First-principles data

r2SCAN meta-GGA gives LiYbCu2P2 (P-3m1, No. 164) a calculated band gap of 0.00 eV.
r2SCAN meta-GGA gives Ta2FeB2 (Immm, No. 71) a states at the Fermi level per eV per atom of its element (Ta 5d) of 0.39, a states at the Fermi level per eV per atom of its element (Fe 3d) of 0.59 and a states at the Fermi level per eV per atom of its element (B 2p) of 0.11.
r2SCAN meta-GGA predicts that Sc4Ge2O (I4/mmm, No. 139) has a quadrupole coupling size (O) of 2.49 MHz and a highest NQR line (O) of 0.746 MHz.
r²SCAN+U gives Sr2CrZrO6 (I4/m, No. 87) a Neel temperature of 45 K, a mean field temperature of 59 K, a Curie Weiss temperature of -63 K, a magnon bandwidth of 16 meV, a fastest magnon speed of 9.3 km/s and a slowest magnon speed of 6.4 km/s.
PET-OMat-S (machine-learned potential) predicts that InGaAl3P5 (R3m, No. 160) has an elastic constant C44 of 38.79 GPa, a Poisson's ratio (Hill average) of 0.258, a Vickers hardness (empirical estimate) of 6.582 GPa, a longitudinal speed of sound in a polycrystal of 6.478 km/s, a transverse speed of sound in a polycrystal of 3.699 km/s and an elastic Debye temperature of 437.4 K.
r2SCAN meta-GGA gives Pd2Pt5Al (I4/mmm, No. 139) an electrons per atom (filled shells, Pd 4d) of 9.3, a band centre from the Fermi level (filled shells, Pd 4d) of -2.67 eV, an electrons per atom (filled shells, Pt 5d) of 8.9, a band centre from the Fermi level (filled shells, Pt 5d) of -3.53 eV, an electrons per atom (filled shells, Al 3p) of 2.1 and a band centre from the Fermi level (filled shells, Al 3p) of -5.20 eV.
PBEsol+DMFT at 600 K with a fixed double counting gives CoNiPd2 (Fm-3m, No. 225) a magnetic ions' share of the states at the poorer edge of the gap by DMFT, taken as 0 if there is no gap or a wide band sets it of 0.00 % and a mean lasting moment of the Co atoms by DMFT of 1.93 μB.
WC predicts that Pt7Co (I4/mmm, No. 139) (remark: not the ground state) has a density of states within about 0.4 eV of the Fermi level of 1.438 states/eV per atom and a largest spin moment on one atom of 2.048 μB.
r²SCAN+rVV10 predicts that NpSnCl5 (P2_1/m, No. 11) has a distance to the next valence band of its spin of 0.10 eV.
r²SCAN+rVV10 gives a film of cubic GaP(110) on cubic Si(110), coincidence cell 2 a work of separation of 2.05 J/m², a shortest distance across of 2.29 Å and an interface dipole of -0.193 eV.
r²SCAN+rVV10 predicts that a film of α2-Ti3Al(10-10) on orthorhombic Al4CO4(010) has a shortest distance across of 1.97 Å and an interface dipole of -0.515 eV.
r2SCAN meta-GGA predicts that the (211) surface of LaOF (F-43m) has a surface energy of 1.01 J/m².
a photodiode's simulation (drift-diffusion, with HSE06's gap and AMSET on r²SCAN's bands) gives RbPaO3 (Pm-3m, No. 221) (remark: for evenly absorbed light, since the calculation absorbs none) a photodiode bandwidth of 0.79 GHz and a saturation current density of 463.5 A/cm².
r2SCAN meta-GGA gives Sr2RhSn8 (P4/mmm) an elastic constant (C11) of 93.7 GPa, an elastic constant (C12) of 39.8 GPa, an elastic constant (C13) of 36.8 GPa, an elastic constant (C33) of 92.4 GPa, an elastic constant (C44) of 30.1 GPa and an elastic constant (C66) of 37.7 GPa.
MS1 gives SnHgSeTe (P63mc) (remark: doubtful: it includes the strain energy of another functional's geometry) an energy of formation of -0.14 eV per atom.
HSE06 hybrid DFT predicts that Mg2CoPtSb2 (P-4m2, No. 115) (remark: doubtful) has an energy of mixing from MgCoSb and MgPtSb in the F-43m structure of -9.630 meV/atom.
r²SCAN + spin-orbit coupling predicts that elpasolite Rb2NaCrF6 has an orbital moments (spins along a, Cr) of -0.025 μB.
r²SCAN + spin-orbit coupling gives KBSe3 (Cc, No. 9) a valence spin splitting of 4 meV and a conduction spin splitting of 51 meV.
DFT (PBEsol) predicts that CrCdO2 (R-3m) has a calculated band gap of 0.00 eV.
r²SCAN + spin-orbit coupling predicts that free holes in Tl2PdSe2 (Pbam, No. 55) (remark: The undoped crystal's own electrons and holes change the coefficient by 10 μV/K or more up to 10²⁰ per cm³ at 300 K, up to 10²⁰ at 600 K and up to 10²¹ at 900 K, and the second set's often at heavier doping and lower temperature too. Those values, of which some even have their sign reversed, hang on the overlap, and on giving electrons and holes the same relaxation time. r2SCAN can close a real gap. HSE06 gives these bands a gap of 0.11 eV) has a Seebeck coefficient at 900 K (doping 1e+18 per cm³) of -50 μV/K, a Seebeck coefficient at 900 K (doping 1e+19 per cm³) of -48 μV/K, a Seebeck coefficient at 900 K (doping 1e+20 per cm³) of -30 μV/K and a Seebeck coefficient at 900 K (doping 1e+21 per cm³) of 69 μV/K.
r2SCAN meta-GGA gives HfNbSi2 (I4/mmm, No. 139) a net moment of 0.00 μB per atom.
r2SCAN meta-GGA predicts that LaPd2Sb2 (P4/nmm, No. 129) has an electrons per atom (filled shells, Sb 5s) of 1.6, a band centre from the Fermi level (filled shells, Sb 5s) of -9.87 eV, an electrons per atom (filled shells, Sb 5p) of 3.4 and a band centre from the Fermi level (filled shells, Sb 5p) of -3.57 eV.
DFT (PBEsol) gives LiSr2AuO4 (P4/mmm) a mean electron mass of 1.06 electron masses.
r2SCAN meta-GGA predicts that hcp Tb has an isotropic shear modulus of 26.8 GPa, an isotropic Young's modulus of 66.0 GPa, an isotropic Poisson's ratio of 0.232, an elastic constant C11 of 79.9 GPa, an elastic constant C12 of 25.9 GPa and an elastic constant C13 of 20.2 GPa. When it is measured, the shear modulus is 22.1 GPa (α, 298 K), the Young's modulus is 56.3 GPa (single crystal, Hill average of measured single-crystal constants), the Poisson's ratio is 0.261 (polycrystal, 295 K), the C11 is 69.2 GPa (hexagonal, single crystal, 298 K), the C12 is 25 GPa (hexagonal, single crystal, 298 K) and the C13 is 21.79 GPa (α, close-packed hexagonal, single crystal, 300 K).